First-principles data

Nb12Ge3As [Pmmm] / DFT-r2SCAN / plasma frequency 3.17 eV / rms Fermi velocity 2.14 ×10⁵ m/s / resistivity times mean free path 12.3 ×10⁻¹⁶ Ω m² / lowest plasma frequency 3.11 eV / highest plasma frequency 3.20 eV / resistivity times mean free path along best axis 12.0 ×10⁻¹⁶ Ω m²
GaAlN2 [Pmmn], +4.5% shear strain between [010] and [001] / PBEsol+D3(BJ) / calculated band gap 1.99 eV
Cs2CoO3 [Cmce] / r2SCAN+U / electron density of states mass 18 m_e / effective density of conduction states at 300 K 1.9e+21 per cm³ / distance to the next conduction band of its spin 0.00 eV / hole mass 32 m_e / hole density of states mass 24 m_e / effective density of valence states at 300 K 2.9e+21 per cm³
C14H13BrN2PdS [P-1] / r2SCAN+rVV10 shifted to the HSE06 gap / refractive index at long wavelengths 2.09 / electronic permittivity 4.37 / refractive index at 589 nm 2.40 / birefringence at long wavelengths 0.767 / birefringence at 589 nm 1.275 / onset of direct absorption at 1 per μm 2.36 eV
LaSb3O9 [Cmcm], La vacancy / r2SCAN with HSE06 band edges / unpaired electrons (charge +1) 0.00 / unpaired electrons (charge -1) 0.00 / unpaired electrons (charge -2) 1 / unpaired electrons (charge -3) 0.00
K₂Gd₄Cu₄S₉ [C2/m] / DFT-r2SCAN / largest spin moment within a sphere 6.95 μB
PtNi₂Al₃ [P4/mmm], on the lattice of MnNi2Al3 / LAK / density of states within about 0.4 eV of the Fermi level 0.403 states/eV per atom
BaMg(CO₃)₂ [R3̄] / DFT-r2SCAN / calculated least direct gap 4.98 eV
CsFeF6 [R-3m] / rSCAN / magnetic moment 0.38 μB per atom
InVO4 [Cmcm], gap: HSE06, wavelength: 589, thickness: 500 / an independent-particle absorption spectrum (r2SCAN+rVV10, shifted to HSE06's gap) / calculated height of the onset of absorption above the band gap 0.27 eV / refractive index at 589 nm 2.06 / birefringence at 589 nm 0.093
AgMg(SeO₃)₂ [C2/m] / DFT-r2SCAN / energy above hull 83 meV/atom / cohesive energy 3.79 eV/atom / density 4.38 g/cm³
BaAg₂GaF₈ [P1̄] / DFT-HSE06 / sizes of the largest moments within atomic spheres (Ag) 0.33 μB / sizes of the largest moments within atomic spheres (F) 0.11 μB
Ti₄Co₄Ge₇ [I4/mmm] / DFT-r2SCAN / formation energy -0.44 eV per atom
WPd₆Al [P4/mmm] / DFT-r2SCAN / bulk modulus 207 GPa
Hf₂AlSi [Amm2] / DFT-r2SCAN / colour CIELAB (L*) 74 / colour CIELAB (a*) -1 / colour CIELAB (b*) 1 / colour CIELAB (C*) 1
Hf₂VW₃ [P4/mmm], on the lattice of Ta2VW3 / DFT-HSE06 / calculated band gap 0.00 eV
LaMg2GaSn [I4mm] / DFT-r2SCAN / shear modulus 29.3 GPa / Young's modulus 75.0 GPa / Poisson ratio 0.28 / density 5.05 g/cm³ / hydrostatic bulk modulus 56.1 GPa / universal anisotropy index 0.11
RhSbF₆ [Fm3̄m] / DFT-HSE06 / calculated least direct gap 2.97 eV / calculated band gap with spin-orbit coupling 2.93 eV / calculated least direct gap with spin-orbit coupling 2.93 eV
ordered Hf₀.₅Zr₀.₅O₂ (213) [I4̄m2] / DFT-r2SCAN / surface energy 1.32 J/m²
Ti3Ni2Al [Pmc21] / DFT-r2SCAN / mean Bader charge (Ti) 1.16 e / mean Bader charge (Ni) -2.06 e / mean Bader charge (Al) 0.64 e
rock-salt SrO [Fm-3m], -2.4% biaxial strain in the (110) plane / PET-OMAD-S (machine-learned potential) / volume 16.3 Å³ per atom; vs experiment: unstrained SrO (Fm-3m): volume = 17.01 Å³/atom (diffraction)
MgAl5 [P-6m2] / DFT-r2SCAN / lattice constant a 2.869 Å / lattice constant c 14.19 Å / density 2.614 g/cm³ / mean distance to the nearest neighbour 2.842 Å
amorphous antimony-tellurium-selenium-sulfur (14 at.% Sb, 13 at.% Te, 64 at.% Se and 9 at.% S) / r2SCAN+rVV10 (remark: a learned potential made the glass) / harmonic heat capacity (500 K) 0.282 J/(g K) / harmonic heat capacity (600 K) 0.283 J/(g K)
Sc3Zr [Pmmn] / DFT-r2SCAN / volume 24.3 Å³ per atom